{"compound": "TlI-type SnS", "system": "+3% biaxial strain in (001), no Poisson relaxation", "method": "GW (G0W0 from r²SCAN)", "theoretical band gap E_g [eV]": 1.06, "measured": "unstrained SnS (orthorhombic, distorted NaCl): band gap 1.09 eV (300 K, direct)"}
{"compound": "FeZr2F11", "space_group": "Ibam", "method": "r²SCAN+U", "maximum local spin magnetic moment μ_spin within a sphere [μB]": 4.07}
{"compound": "K₂[B(OH)₃](C₂O₄)", "space_group": "Pnma", "method": "r²SCAN+rVV10", "conduction-band density-of-states effective mass [m_e]": 3.1, "effective density of states in the conduction band at 300 K [per cm³]": 1.4e+20, "energy separation between the two lowest conduction bands [eV]": 0.00, "effective mass (holes) [m_e]": 21, "effective hole mass for density of states calculations [m_e]": 19, "effective valence band density of states (300 K) [per cm³]": 2e+21}
{"compound": "Fe₂AlSi", "space_group": "P4/mmm", "system": "-3.6% biaxial strain in (100), no Poisson relaxation", "method": "hybrid DFT (HSE06)", "lowest zone-center optical phonon frequency (negative if imaginary) [cm^-1]": 238.0}
{"compound": "RbLaSi(CN₂)₄", "space_group": "I4̄", "method": "r²SCAN shifted to the HSE06 gap", "refractive index in the long-wavelength limit": 1.77, "electronic dielectric constant": 3.13, "589 nm refractive index": 1.80, "zero-frequency electronic birefringence Δn(0)": 0.231, "birefringence value (Δn) at λ = 589 nm": 0.251, "ν_d": 32}
{"compound": "HgCd3Cl8", "space_group": "R-3m", "system": "In on Cd's site, in equilibrium with the phases into which the crystal would decompose", "method": "r²SCAN+rVV10 with HSE06 band edges", "remark": "further charges may be stable", "formation energy with the Fermi level at midgap [eV]": 0.10}
{"compound": "TiCrC₂", "space_group": "R3̄m", "method": "DFT (PBEsol)", "ΔH_f [eV per atom]": -0.43}
{"compound": "C₈H₂₀I₄N₂O₂Pb", "space_group": "C2/c", "method": "r²SCAN+rVV10 shifted to the HSE06 gap", "theoretical E_onset − E_g [eV]": 0.01, "direct absorption edge (α = 10 μm⁻¹) [eV]": 2.91, "α_dir(589 nm) [per μm]": 0.00, "ideal solar conversion efficiency of a 0.5 micron thick PV cell without phonon-assisted absorption [%]": 12.6}
{"compound": "Cr₂F₅", "space_group": "C2/c", "method": "Boltzmann equation in r²SCAN", "remark": "without scattering by spins", "lattice thermal conductivity anisotropy ratio κ_max/κ_min at 300 K (BTE, r2SCAN)": 2.38, "lattice thermal conductivity along the least conductive direction at 300 K (BTE, r2SCAN) [W/(m K)]": 2.20, "average lattice thermal conductivity at 300 K (r2SCAN) [W/(m K)]": 3.9}
{"compound": "Cu₂ZnGeS₂Se₂(010)", "space_group": "Pmn2₁", "system": "slab thickness = 13.2 Å", "method": "hybrid DFT (HSE06)", "E_vac − E_CBM [eV]": 3.84}
{"compound": "NaCaTmBr₆", "space_group": "P3̄1c", "method": "r²SCAN+rVV10 shifted to the HSE06 gap", "remark": "4f levels left out", "direct absorption edge (α = 1 μm⁻¹) [eV]": 5.71, "theoretical E_onset − E_g [eV]": 0.25, "direct absorption edge (α = 10 μm⁻¹) [eV]": 5.90, "α_dir(589 nm) [per μm]": 0.00, "ideal solar conversion efficiency of a 0.5 micron thick PV cell without phonon-assisted absorption [%]": 0.0}
{"compound": "HfNi₁₂Zn₃", "space_group": "P4/mmm", "method": "DFT (r2SCAN)", "magnetic moment [Bohr magnetons per atom]": 0.28}
{"compound": "calcite-type MgCO₃", "system": "scandium replacing magnesium", "method": "hybrid DFT (HSE06)", "ε(0/+) − E_v [eV]": 5.72, "E_c − ε(0/+) [eV]": 1.44, "ε(−/0) − E_v [eV]": 5.92, "E_c − ε(−/0) [eV]": 1.24, "ε(2−/−) − E_v [eV]": 7.03, "E_c − ε(2−/−) [eV]": 0.13}
{"compound": "C₈H₆S₂", "space_group": "P2₁/c", "system": "uniaxial strain ε = -0.75% along [001]", "method": "PBEsol+D3(BJ)", "theoretical band gap E_g [eV]": 2.65}
{"compound": "Li2Rh3Si5", "space_group": "Ibam", "system": "(211) surface", "method": "DFT (r2SCAN)", "electron work function [eV]": 4.44}
{"compound": "hcp Tb", "method": "DFT (r2SCAN)", "shear modulus of elasticity [GPa]": 26.6, "elastic modulus (E) [GPa]": 65.5, "transverse contraction ratio": 0.23, "crystallographic density D_x [g/cm³]": 8.08, "modulus of hydrostatic compression [GPa]": 40.7, "universal elastic anisotropy index": 0.02, "measured": "shear modulus 22.8 GPa (hcp), Young's modulus 56.3 GPa (single crystal, Hill average of measured single-crystal constants), Poisson's ratio 0.264, density 8.23 g/cm³, bulk modulus 39.9 GPa"}
{"compound": "LaIrIn₃", "space_group": "Pnma", "method": "DFT (r2SCAN)", "DOS at the Fermi level (SOC included) [per eV per atom]": 0.38}
{"compound": "Tl₄CdU₃O₁₂", "space_group": "Im3̄m", "method": "DFT (r2SCAN)", "conduction-band density-of-states effective mass [m_e]": 6.6, "effective density of states in the conduction band at 300 K [per cm³]": 4.2e+20, "energy separation between the two lowest conduction bands [eV]": 0.00, "effective mass (holes) [m_e]": 0.96, "effective hole mass for density of states calculations [m_e]": 2.2, "effective valence band density of states (300 K) [per cm³]": 8.1e+19}
{"compound": "K₃MoO₅", "space_group": "I4/m", "method": "G0W0 from r²SCAN", "G0W0-corrected r2SCAN minimum direct band gap [eV]": 5.24, "difference between the direct and fundamental band gaps (G0W0 from r2SCAN) [eV]": 0.00}
{"compound": "Zr₆NiZn₂", "space_group": "P6̄2m", "method": "DFT (r2SCAN)", "shear modulus of elasticity [GPa]": 44.3, "elastic modulus (E) [GPa]": 116, "transverse contraction ratio": 0.31, "crystallographic density D_x [g/cm³]": 6.87, "modulus of hydrostatic compression [GPa]": 104, "universal elastic anisotropy index": 0.07}
{"compound": "WCo₂Zn", "space_group": "P4/mmm", "method": "hybrid DFT (HSE06)", "θ_D^el [K]": 454.1}
{"compound": "quadruple perovskite LaMn₃Cr₄O₁₂", "method": "r²SCAN+U", "rate of change of the band gap with pressure [meV/GPa]": 6.7, "theoretical dE_g/d ln V [eV]": -1.46, "theoretical hydrostatic deformation potential of the lowest direct gap (dE/d ln V) [eV]": -1.46, "volume dependence of the magnetic moment, ∂ln m/∂ln V": 0.28, "modulus of hydrostatic compression [GPa]": 218}
{"compound": "Zr₃SnO₄F₆", "space_group": "Fm3̄m", "method": "DFT (r2SCAN)", "crystallographic density D_x [g/cm³]": 5.82}
{"compound": "Sr2CaS3", "space_group": "Immm", "system": "at 600 K", "method": "r²SCAN+rVV10", "median free path of the heat carriers [nm]": 23, "median group velocity of heat-carrying phonons [km s⁻¹]": 2.8, "median relaxation time of heat-carrying phonons [ps]": 7.6}